Simulation summary

## CrB-type nickel monoboride, biaxially strained by -3.6% in the (100) plane
r²SCAN results
DOS near E$_F$ (about ±0.2 eV): 0.288 states/eV per atom
average electron speed at the Fermi level: 4.521 10⁵ m/s
Drude plasma energy ħω_p averaged over directions: 5.070 eV
orientationally averaged ρλ figure of merit: 10.56 10⁻¹⁶ Ω m²
strain energy per atom: 31.43 meV/atom
mean biaxial stress (tension positive): -18.95 GPa

## SnTaS$_2$ in P6$_3$/mmc, neutral vacancy on the sulfur sublattice (VS)
r2SCAN+rVV10 results
change in net magnetic moment per vacancy: 0.00 μ_B

## GdCd$_2$ in P6/mmm
r²SCAN results
bulk elastic modulus: 58 GPa

## SrGe$_2$Br$_6$ in R3
optB88-vdW results
density: 3.94 g/cc

## hexagonal close-packed titanium, +3% biaxial strain in (0001), no Poisson relaxation
GFN1-xTB (tight binding) results
strain energy per atom: 40.18 meV/atom
mean biaxial stress (tension positive): 9.275 GPa

## Hg2Sb2O7 in Fd-3m
r²SCAN results
calculated direct gap E$_g$^dir: 0.79 eV

## CaZnH$_4$ in I-42m
r²SCAN results
net magnetization: 0.00 μB per atom

## ordered Ga$_{0.8}$Al$_{0.2}$As (100) in Imm2, 6.0 Å thick
PBEsol results
surface energy per unit area: 0.76 J/m²

## WTa$_3$ in P4/mmm, same cell size and shape as WMo$_3$
PBEsol results
resistivity ρ at 300 K: 6.8 μΩ cm

## Hg$_3$SbS$_4$Cl in P6$_3$mc
r²SCAN results
electronic contribution to the dielectric constant from r2SCAN: 6.97

## TlInTe2 in I-4m2
PBE results
cell volume per atom: 36.5 Å3/atom
experiment: TlInTe2 (I4/mcm): volume 32.28 Å³/atom (diffraction)

## Mn$_2$NbAl in Fm-3m
r²SCAN results
maximum local moment m$_{max}$: 3.30 μ_B
volume magnetization μ$_{0M}$: 1.01 T
absolute spin polarisation at the Fermi level: 2 %
energy by which FM order is favored over the best competing order: 120 meV per magnetic atom

## Mg$_3$As$_2$Cl$_{12}$ in P3
r2SCAN+rVV10 results
net magnetization: 0.00 μB per atom

## HfOS (hafnium oxysulfide) in P2$_1$3
PBE results
density: 8.07 g/cc
decomposition energy (negative if stable): 6 meV/atom
cohesive energy (E$_{coh}$): 6.71 eV per atom

## HfNbN$_2$ in P-6m2
r²SCAN results
cell volume per atom: 11.1 Å3/atom

## La$_2$Mn$_2$O$_3$Se$_2$ in I4/mmm
r2SCAN+rVV10 results
maximum local moment m$_{max}$: 3.90 μ_B
volume magnetization μ$_{0M}$: 0.00 T
energy by which FM order is favored over the best competing order: -179 meV per magnetic atom
experiment: ordered moment 4.15 μB (for Mn, at 6 K, by neutron powder diffraction)

## ordered Sn$_{0.5}$Si$_{0.5}$O$_2$ in I-4, -1.2% [001] uniaxial strain
GLLB-SC results
calculated electronic band gap: 6.50 eV

## Hf$_2$ZrC$_2$N in I4mm
rev-vdW-DF2 results
remark: doubtful: it includes the strain energy of another functional's geometry
ΔE$_f$: -1.43 eV per atom

## Ba$_2$MgF$_6$ in I4/mmm
PBEsol, with faces that a learned potential relaxed and DFT didn't results
5 nm particle formation energy from slabs optimized with a machine learning potential rather than DFT: -3.693 eV per atom

## Mg$_2$RhAu in Fm-3m
r²SCAN results
density: 9.15 g/cc
cohesive energy (E$_{coh}$): 3.63 eV per atom
N(E$_F$): 0.53 per eV per atom

## In2TeSe in Cm
r2SCAN+D3(BJ) results
calculated electronic band gap: 0.71 eV

## Li$_4$WO$_5$ in I4
HSE06 results
calculated electronic band gap: 4.82 eV
experiment: Li4WO5 (P-1): band gap 4.12 eV (powder, UV-Vis diffuse reflectance)

## LiTi$_4$MoAl$_4$ in P4/m
r²SCAN results
density: 4.21 g/cc
cohesive energy (E$_{coh}$): 4.28 eV per atom
N(E$_F$): 0.44 per eV per atom

## Fe$_2$UO$_6$ in P-31m
r²SCAN results
density: 7.19 g/cc
decomposition energy (negative if stable): 42 meV/atom
cohesive energy (E$_{coh}$): 5.87 eV per atom